FeWN2 [P63/mmc, #194]
functional: HSE06
maximum hole effective mass over all directions: 7.4 m0

HfSn3Se8 [P-3m1], on the lattice of VSn3Se8
functional: rev-vdW-DF2
density of electronic states g(E) within roughly 0.4 eV on either side of the Fermi level: 0.260 states/eV per atom

L21 Co2TiSn, double counting: fixed, bands: r2scan, kelvin: 600
functional: r2SCAN+DMFT at 600 K with a fixed double counting, paramagnetic
band gap of the paramagnetic state from DMFT: 0.0 eV
maximum single-axis long-lived local moment of the paramagnetic phase from DMFT: 0.50 μ_B
highest DMFT-calculated instantaneous local moment along the quantization axis: 1.56 μ_B

SrPaCl6 [C2/m, #12]
functional: r2SCAN+rVV10
net magnetization: 0.12 Bohr magnetons per atom

RbTmP4O12 [P21/c, #14], Mg-for-Tm substitution
functional: r2SCAN with HSE06 band edges
remark: further charges may be stable; 4f levels left out
(0/-) defect level above the top of the valence band: 2.06 eV
(0/-) defect level below the bottom of the conduction band: 5.52 eV

FeO [C2/c, #15]
functional: r2SCAN
mean Fe spin moment together with the spin it induces in its surroundings: 3.87 μ_B

Ag2HgSiTe2Se2 [C2, #5]
functional: r2SCAN+rVV10
bulk-to-shear modulus ratio: 2.90
longitudinal elastic wave velocity (vl): 2.80 km s⁻¹
transverse wave speed cT: 1.36 km s⁻¹
mean acoustic wave velocity: 1.53 km s⁻¹
TD: 151 K
minimum lattice thermal conductivity: 0.34 W/(m·K)

GeP [P-3m1]
functional: r2SCAN+rVV10
smallest phosphorus–phosphorus separation d_min: 2.18 Å
distance between the nearest germanium and phosphorus atoms: 2.44 Å

Ga2BAlN3Sb [Pm, #6]
functional: r2SCAN
density of electronic states g(E) within roughly 0.2 eV on either side of the Fermi level: 0.069 states/eV per atom

C10H16BrCuN4S2 [C2/c]
functional: r2SCAN+rVV10
distance to the convex hull: 185 meV per atom
cohesive energy of the solid: 4.39 eV per atom
crystallographic density Dx: 1.80 g/cm³

La4Ge3S12 [R3c, #161], 300 K
functional: r2SCAN
phonon frequency below which 50% of the heat is carried: 38 cm⁻¹
phonon frequency below which 90% of the heat is carried: 116 cm⁻¹

BaAgAuZn [R3m, #160]
functional: r2SCAN
electron occupation of the 3d subshell per zinc atom: 10
barycentre of the filled part of the Zn 3d band referenced to the Fermi energy: -7.66 eV

Mo5As4 [I4/m, #87]
functional: r2SCAN
L*: 75
a* coordinate in CIELAB color space: 3
b* coordinate in CIELAB colour space: 0.00
CIELAB chroma C*: 3

RbAlS3 [Cc]
functional: r2SCAN+rVV10
smallest sulfur–sulfur separation d_min: 2.11 Å
distance between the nearest aluminum and sulfur atoms: 2.23 Å
distance between the nearest rubidium and sulfur atoms: 3.31 Å

PrY3H6 [P-3m1, #164]
functional: r2SCANh
remark: the crystal is unstable
H2 release energy: 2.40 eV per molecule

PrSbTe [P4/nmm, #129], wavelength: 555, thickness: 200
functional: PBEsol, from the optical spectrum
Drude plasma energy ħω_p: 4.47 eV

Na4CoBr6 [Cc]
functional: r2SCAN+U+rVV10
distance between the nearest cobalt and bromine atoms: 2.39 Å
distance between the nearest sodium and bromine atoms: 2.78 Å

cristobalite-type GeO2 [P41212, #92]
functional: DD-RSH-CAM
calculated smallest valence-to-conduction band gap at the same k-point: 7.845 eV
experiment: GeO2 (rutile, P42/mnm): band gap = 4.6 eV (single crystal, spectroscopic ellipsometry)

BaCa3F8 [Pm-3m]
functional: r2SCAN
specific heat capacity at constant volume cV (T = 298 K): 0.653 J/g·K

Cs3Sm2TbSe6 [C2/m]
functional: r2SCAN+rVV10
electron DOS effective mass: 1.2 m0
effective density of states for electrons at T = 300 K: 3.2e+19 cm⁻³
energy separation to the next conduction band: 0.45 eV
hole effective mass: 0.79 m0
valence-band density-of-states effective mass: 1.5 m0
VB effective density of states at 300 K: 4.5e+19 cm⁻³

MgZr5Zn3 [P63/mcm]
functional: r2SCAN
antiferromagnetic-to-paramagnetic transition temperature: 289 K
MFA critical temperature Tc: 367 K
Curie–Weiss θ: 160 K
magnon bandwidth: 209 meV
max. magnon speed: 56 km s⁻¹
smallest spin wave velocity: 30 km s⁻¹

YRe4Si2 [P42/mnm, #136], Ge-for-Si substitution, 1/8 substitution
functional: HSE06
density of electronic states g(E) within roughly 0.4 eV on either side of the Fermi level: 0.341 states/eV per atom

Ge5S2Se3 [I4/mmm]
functional: PBEsol
volume per atom: 20.5 Å³/atom

Cu2MgTiS4 [I-42m, #121], Al-for-Ti substitution, in the growth regime where the defect forms most readily
functional: r2SCAN with HSE06 band edges
formation energy with the Fermi level at midgap: -0.20 eV

SmPtSn [P-62m, #189]
functional: r2SCAN
resistivity ρ at 300 K: 36.0 μΩ cm

Sc5Ga3N8 [P2/m, #10]
functional: HSE06
a: 5.354 Å
cell parameter along the b axis: 6.247 Å
lattice constant c: 5.413 Å
crystallographic density Dx: 5.321 g/cm³
mean distance to the closest neighbouring atom: 2.179 Å
angle β between the conventional lattice vectors a and c: 109.8 degrees

YAl2GaN4 [Pm, #6]
functional: SevenNet-0 (machine-learned potential)
volume per atom: 12.8 Å³/atom

Tl3La3ZrS8 [R-3m]
functional: r2SCAN + spin-orbit coupling
spin splitting of the valence band: 0.00 meV
valence-band spin-splitting constant: 0.00 eV Å
spin-splitting energy ΔE (CB): 0.00 meV
spin-splitting coefficient α for conduction electrons: 0.00 eV Å

Y2Se3 [C2/m, #12]
functional: r2SCAN+rVV10 shifted to the HSE06 gap
calculated E_onset − Eg: 0.90 eV
lowest photon energy with direct absorption coefficient α_dir ≥ 10 μm⁻¹: 3.03 eV
direct absorption coefficient at 589 nm: 0.00 per μm
ideal solar cell efficiency η (thickness L = 0.5 μm, direct absorption): 5.0 %

BaAt2 [P-62m, #189]
functional: r2SCAN+rVV10
distance to the convex hull: 0.0 meV per atom
crystallographic density Dx: 6.89 g/cm³
SOC-corrected formation energy: -1.677 eV per atom

C16H14S4 [P21/c]
functional: r2SCAN+rVV10
distance to the convex hull: 160 meV per atom
cohesive energy of the solid: 4.92 eV per atom
crystallographic density Dx: 1.51 g/cm³

Ba3Sc2Cu2O5S2 [I4/mmm, #139], uniaxial [001] strain of -2.25%, laterally clamped
functional: r2SCAN
mean distance to the closest neighbouring atom: 2.300 Å
minimum first-shell distance around Sc: 1.971 Å
maximum distance from Sc to its first-shell neighbors: 2.085 Å